First electron affinity
- thallium (Tl): 0.32 eV
- lead (Pb): 0.36 eV
- bismuth (Bi): 0.94 eV
- astatine (At): 2.42 eV